Calculations on CaMgZn₄ [F4̄3m] with r2SCAN meta-GGA yield a Drude plasma energy ħΩ_p of 6.21 eV, a Fermi velocity v_F (rms) of 9.17 ×10⁵ m/s and a product of electrical resistivity ρ and carrier mean free path λ of 12.4 ×10⁻¹⁶ Ω m².
With r²SCAN+U, we obtain for Cr₂AsO₆ [P4₂/mnm] a Cr 3d orbital occupancy per atom of 4.0, an occupied Cr 3d band center relative to the Fermi level of -3.06 eV, an As 4s orbital occupancy per atom of 0.7, an occupied As 4s band center relative to the Fermi level of -10.65 eV, an As 4p orbital occupancy per atom of 1.1 and an occupied As 4p band center relative to the Fermi level of -6.83 eV.
With r2SCAN meta-GGA, we obtain for Y₆In₃O₂(101) surface [I4/mmm] (9.1 Å film) a vacuum work function of 2.67 eV.
With r2SCAN meta-GGA, we obtain for YNi₂Pt₃ [P6/mmm] a modulus of elasticity in shear of 83.5 GPa, a Young's modulus E of 219 GPa, a Poisson's ratio ν of 0.31, a volumetric mass density of 13.5 g/cc, a B of 196 GPa and a universal anisotropic index of 0.05.
Calculations on Ni₅GaP [P4/mmm] (-1% biaxial strain in the (100) plane) with DFT (PBEsol) yield a calculated band gap of 0.00 eV.
Calculations on the (310) surface of Y2Co3Al9 [Cmcm] (no spin) with r2SCAN meta-GGA yield a vacuum work function of 3.42 eV.
Calculations on RuIr₂Si₂ [P3̄m1] with PET-MAD-S 1.6 (machine-learned potential) yield a formation enthalpy of -0.57 eV/atom.
With r2SCAN meta-GGA, we obtain for Rb₂Sr(SeO₃)₂ [R3̄m] a minimum selenium–oxygen bond distance d_min of 1.70 Å, a minimum strontium–oxygen bond distance d_min of 2.51 Å and a minimum rubidium–oxygen bond distance d_min of 3.01 Å.
Calculations on CaLaMnSnO₆ [P1] with r²SCAN+U yield a C24 of 0.4 GPa, a C25 of -3.9 GPa, a C26 of -20.9 GPa, a C34 of -8.6 GPa, a C35 of 0.2 GPa and a C36 of 1.5 GPa.
Calculations on Li2InAlSe4 [I-4] with DFT (PBEsol) (remark: without LO-TO splitting) yield an ω_max(Γ) of 361 cm⁻¹.
With r2SCAN meta-GGA, we obtain for MgFeRh [P4/nmm] a V_zz at the Rh nucleus of 1.56 ×10²¹ V/m² and an EFG asymmetry parameter η at the Rh site of 0.00.
Calculations on Pt₃Se₈ [R3̄] with r2SCAN meta-GGA yield a volumetric mass density of 8.732 g/cc, a mean nearest-neighbour distance of 2.505 Å, a length of lattice vector a of 8.768 Å, a lattice constant c of 10.43 Å and an average Se-site bond length (first coordination sphere) of 2.519 Å.
With r2SCAN meta-GGA, we obtain for plumbic oxide (PbO₂) [C2/m] (+3% uniaxial strain along [010], other dimensions held) a minimum optical phonon frequency ω_min at the Γ point (imaginary modes negative) of 74.02 cm⁻¹.
Calculations on TaAgAu₂ [R3m] with r2SCAN meta-GGA yield a N_5d(E_F) of Ta in states/(eV·Ta atom) of 0.82, a N_4d(E_F) of Ag in states/(eV·Ag atom) of 0.039 and a N_5d(E_F) of Au in states/(eV·Au atom) of 0.084.
Calculations on C18H26MgN8O10S2 [P-1] with r²SCAN+rVV10 yield an average QTAIM atomic volume of Mg of 4.6 Å^3, an average QTAIM atomic volume of C of 9.7 Å^3, an average QTAIM atomic volume of O of 18.2 Å^3, an average QTAIM atomic volume of N of 12.7 Å^3, an average QTAIM atomic volume of H of 4.3 Å^3 and an average QTAIM atomic volume of S of 23.9 Å^3.
With r²SCAN+rVV10, we obtain for LiBaAs [P6̄m2] (at 300 K) a frequency at which the normalised accumulated lattice thermal conductivity for 100 nm crystallites reaches 50% of 69 cm⁻¹ and a frequency at which the normalised accumulated lattice thermal conductivity for 100 nm crystallites reaches 90% of 112 cm⁻¹.
Calculations on AgMg2GaS4 [I-42m] (at 600 K) with r2SCAN meta-GGA yield a median mean free path of heat-carrying phonons of 15 nm, a median v_g of heat-carrying phonons of 2.2 km/s and a median τ of heat-carrying phonons of 6.4 ps.
With r2SCAN meta-GGA, we obtain for Rb3Hg2 [Immm] a magnetic moment of 0.00 μB/atom.
Calculations on elemental manganese (Mn) [P4₁32] with r2SCAN meta-GGA yield a modulus of elasticity in shear of 71 GPa and a Young's modulus E of 158 GPa. In the lab, Mn (I-43m) shows a shear modulus of 79.43 GPa and a Young's modulus of 191 GPa (293 K, annealed).
Calculations on cubic rubidium hexaiodotellurate(IV) with r²SCAN+rVV10 yield a calculated band gap of 1.39 eV. When Rb2TeI6 (P4/mnc) is measured, the optical gap is 1.43 eV (optical).
Calculations on Ca₃Ni₆Zn₂ [Im3̄m] with r2SCAN meta-GGA yield an imaginary part of the interband dielectric function at 0.5 eV of 58, an imaginary part of the interband dielectric function at 0.75 eV of 54, an imaginary part of the interband dielectric function at 1 eV of 41, an imaginary part of the interband dielectric function at 1.25 eV of 27, an imaginary part of the interband dielectric function at 1.5 eV of 24 and an imaginary part of the interband dielectric function at 2 eV of 21.
With r2SCAN meta-GGA, we obtain for α-Hf2O(PO4)2 [C2/m] a calculated SOC-corrected minimum direct gap of 5.72 eV.
Calculations on Ba₂MgAsSb [Cmc2₁] with HSE06 hybrid DFT yield a calculated E_g^dir of 1.723 eV.
With r2SCAN meta-GGA, we obtain for PbGe(PO₄)₂ [C2/c] an electron effective mass at 10° from the a axis of 0.50 m_e, a conduction-band effective mass along b of 0.51 m_e and an effective electron mass at 10° to the ab-plane normal of 0.79 m_e.
With PET-OMat-S (machine-learned potential), we obtain for Ta₂Ru₂NiCo₃ [C2/m] a minimum optical phonon frequency ω_min at the Γ point (imaginary modes negative) of 71.78 cm⁻¹.
Calculations on Ba₂(C₂HO₄)₂(C₂O₄)·2H₂O [P2₁/c] with r²SCAN+rVV10 yield a calculated band gap of 3.23 eV.
With DFT (PBEsol), we obtain for Pt₈Cu [I4/mmm] a density of states within about 0.2 eV of the Fermi energy of 1.288 states/eV per atom, a G_VRH of 85.66 GPa, a Hill Young's modulus E_H of 232.9 GPa, a second-order elastic constant C11 of 401.7 GPa, a second-order elastic constant C12 of 192.3 GPa and a second-order elastic constant C13 of 235.7 GPa.
Calculations on calcium tellurite (CaTeO₃) [P2₁/c] with r2SCAN meta-GGA yield a m_h* (18° from a*) of 4.3 m_e, a hole effective mass along the b axis of 5.3 m_e and an effective hole mass along a direction tilted 18° from the c axis of 6.9 m_e.
Calculations on Pb₃PuO₆ [R3̄] with r²SCAN+U yield a ΔE_hull of 115 meV atom⁻¹ and a volumetric mass density of 9.27 g/cc.
Calculations on LuIn₄GaN₆ [C2/m] with RS-DDH yield a calculated E_g^dir of 0.944 eV.
Calculations on the neutral v_Zr defect in HfZrMoRh [F4̄3m] (32-atom cell) with r2SCAN meta-GGA yield a mean radial shift ⟨Δr⟩ of the defect's first neighbours (negative if inward) of -0.040 Å and a largest displacement of a host atom of 0.119 Å.
With r2SCAN meta-GGA, we obtain for Ti2MoGe [P4/mmm] a density of electronic states at ε_F of 0.41 per eV per atom.